DFT results

- triclinic iron molybdenum telluride FeMo2Te4 (P1, #1): r2SCAN+rVV10 modulus of rigidity (G) 17.7 GPa, Young's modulus 46.4 GPa, ν 0.31, mass density 7.21 g/cm3, B 41.0 GPa, elastic anisotropy (universal index) 4.3
- orthorhombic Sb1 Sc2 Se1 (Pmmn, #59): r2SCAN modulus of rigidity (G) 47.8 GPa, Young's modulus 118 GPa, ν 0.24, mass density 5.16 g/cm3, B 74.6 GPa, elastic anisotropy (universal index) 0.31
- tetragonal bismuth chromium tin oxide BiCrSnO6 (P4_2nm, #102): r2SCAN+U modulus of rigidity (G) 92.1 GPa, Young's modulus 238 GPa, ν 0.29, mass density 7.37 g/cm3, B 188 GPa, elastic anisotropy (universal index) 1.9
- PtS2 (Fd-3m): r2SCAN modulus of rigidity (G) 30.6 GPa, Young's modulus 78.4 GPa, ν 0.28, mass density 6.89 g/cm3, B 59.7 GPa, elastic anisotropy (universal index) 0.64; vs measured: PtS2 (P-3m1): density 7.66 g/cm³ (298 K)
- As5Se8 (F-43m): r2SCAN+rVV10 modulus of rigidity (G) 7.1 GPa, Young's modulus 20.0 GPa, ν 0.41, mass density 4.99 g/cm3, B 38.4 GPa, elastic anisotropy (universal index) 0.77
- Y3AlSi5 (I41md): PBEsol modulus of rigidity (G) 32 GPa, Young's modulus 87 GPa
- tetragonal Mg-Hf-Zn compound MgHf4Zn5 (P4/mmm, #123): r2SCAN modulus of rigidity (G) 43.9 GPa, Young's modulus 116 GPa, ν 0.32, mass density 10.1 g/cm3, B 105 GPa, elastic anisotropy (universal index) 2.3
- Sc6Ga2ON (Fm-3m): r2SCAN modulus of rigidity (G) 86.1 GPa, Young's modulus 207 GPa, ν 0.20, mass density 4.42 g/cm3, B 115 GPa, elastic anisotropy (universal index) 0.02
- 4H-germanium: r2SCAN modulus of rigidity (G) 55.3 GPa, Young's modulus 132 GPa, ν 0.19, mass density 5.29 g/cm3, B 71.3 GPa, elastic anisotropy (universal index) 0.13; vs measured: Ge (4-coordinated, Fd-3m): bulk modulus 75 GPa; Ge (Fd-3m): shear modulus 56.4 GPa (treated as isotropic solid), Young's modulus 131.6 GPa (isotropic aggregate from single-crystal data), Poisson's ratio 0.207 (isotropic average of measured elastic constants); Ge (fcc, Fd-3m): density 5.32 g/cm³ (293 K)
- monoclinic C12H12Br2CdN2 (C2/c, #15): r2SCAN+rVV10 modulus of rigidity (G) 7.0 GPa, Young's modulus 18.5 GPa, ν 0.32, mass density 2.36 g/cm3, B 16.1 GPa, elastic anisotropy (universal index) 2.8
- monoclinic Cs1 K1 S2 Se1 Sn1 (C2/m, #12): r2SCAN+rVV10 modulus of rigidity (G) 6.0 GPa, Young's modulus 16.1 GPa, ν 0.34, mass density 3.59 g/cm3, B 17.0 GPa, elastic anisotropy (universal index) 14
- monoclinic thallium(I) oxalate (Tl2C2O4) (P2_1/c, #14): r2SCAN modulus of rigidity (G) 7.3 GPa, Young's modulus 19.4 GPa, ν 0.32, mass density 6.40 g/cm3, B 17.7 GPa, elastic anisotropy (universal index) 1.8